Computed values

| crystal | space group | case | method | electronic heat capacity coefficient γ [mJ/(mol K²)] | experiment |
|---|---|---|---|---|---|
| VAl | Cmcm | - | PBEsol+DMFT | 4.306 | - |
| intermetallic AgTaWMo | #35 | - | PBEsol+DMFT | 7.808 | - |
| intermetallic Be2Ti | #191 | - | PBEsol+DMFT | 5.718 | Be2Ti (Fd-3m): Sommerfeld coefficient = 56.1 mJ/(mol K²) (heat capacity) |
| Ta2MoN3 (tantalum molybdenum nitride) | #155 | - | PBEsol+DMFT | 6.330 | - |
| intermetallic Ta10CoIr | #12 | - | PBEsol+DMFT | 25.78 | - |
| intermetallic Ti3V | - | (110) surface slab, approx. thickness 11 Å, Zr instead of the outermost Ti | PBEsol+DMFT | 17.920 | - |
| intermetallic YRuIr | #74 | (001) plane strained biaxially by -3% | PBEsol+DMFT | 8.544 | - |
| intermetallic CoNi3Cu2In2 | #69 | - | PBEsol+DMFT | 50.392 | - |
| intermetallic TaPd2 | #63 | - | PBEsol+DMFT | 3.831 | - |
| L12 Ni3Sn | - | - | PBEsol+DMFT | 9.164 | Ni3Sn (P63/mmc): Sommerfeld coefficient = 9 mJ/(mol K²) (from the heat capacity, on a polycrystal) |
| Pd1 S1 Ta1 Te3 | #156 | - | PBEsol+DMFT | 11.370 | - |
| NaRuPb2O6 (sodium ruthenium lead oxide) | #146 | - | PBEsol+DMFT | 42.99 | - |
| B1 C2 V6 | #148 | - | PBEsol+DMFT | 23.724 | - |
| intermetallic Co2NiGa | #123 | constrained to the Pt2NiGa lattice | PBEsol+DMFT | 122.24 | - |
| NbCo3Si2 (niobium cobalt silicide) | #123 | - | PBEsol+DMFT | 16.812 | - |
| face-centered cubic Co | - | - | PBEsol+DMFT | 13.03 | Co (P63/mmc): Sommerfeld coefficient = 4.75 mJ/(mol K²) (low-temperature specific heat) |
| ordered CoZnSn0.5Si0.5 | #38 | - | PBEsol+DMFT | 5.736 | - |
| C15 NbCr2 | Fd-3m | +0.5% biaxial strain in the (001) plane | PBEsol+DMFT | 11.007 | - |
| intermetallic Pt2CoCu4 | #12 | - | PBEsol+DMFT | 76.23 | - |
| Cu1 Ni1 P1 Te2 | #36 | - | PBEsol+DMFT | 6.210 | - |
| intermetallic Sr2Ni3 (10-10) surface | #164 | d_slab = 10.5 Å | PBEsol+DMFT | 30.785 | - |
| intermetallic VRe8 | #139 | - | PBEsol+DMFT | 21.690 | - |
| VSi2 (vanadium silicide) | #70 | - | PBEsol+DMFT | 4.377 | VSi2 (P6222): Sommerfeld coefficient = 6.06 mJ/(mol K²) (low-temperature specific heat) |
| Ni5Co2Sn | I4/mmm | at 10 GPa | PBEsol+DMFT | 114.40 | - |